Computed values

ordered AlAs0.2Sb0.8 [No. 119] / PET-MAD-S 1.6 (machine-learned potential) (remark: without LO-TO splitting) / highest phonon wavenumber at q = 0 (without LO–TO splitting): 347 1/cm
SnGeS3 [R-3] / rVV10 (remark: without LO-TO splitting) / highest phonon wavenumber at q = 0 (without LO–TO splitting): 283 1/cm; vs observed: SnGeS3 (P21/c): highest zone-centre phonon 432 cm⁻¹ (single crystal, 4.2 K, unpolarised Raman scattering)